Computed values

DFT-PBEsol predicts that In2BAs3 [P3m1] has a DOS near EF (about ±0.2 eV) of 0.070 states/eV per atom.

DFT-r2SCAN gives HfIr2Zn [Fm-3m] a mass per unit volume of 16.94 g/cm3, a cohesive energy Ec of 6.32 eV/atom and a density of states at the Fermi energy of 0.08 per eV per atom.

vdW-DF predicts that B2 YZn [Pm-3m] has a volume of 23.7 Å³ per atom. Measurements on YZn (Pm-3m) find a volume of 22.56 Å³/atom (diffraction).

rSCAN gives Sc2SeTe2 [P-6m2] (remark: doubtful: the gap is so narrow that the bands may be crossed or inverted) a calculated minimum direct band gap of 0.953 eV.

DFT-PBE predicts that cubic barium zirconate [Pm-3m] (relaxed from orthorhombic Amm2) (remark: doubtful) has an ε(0) of 65.3. In experiments on it, the static permittivity is 43 (perovskite, 298 K).

DFT-PBE predicts that Pd2Sn [P-62m] has a volume of 17.5 Å³ per atom.

r2SCAN+rVV10 gives LaBiTe3 [C2/m] a net magnetization of 0.00 μB per atom.

DFT-r2SCAN gives KNaRhH5 [Cm] a volume of 13.3 Å³ per atom.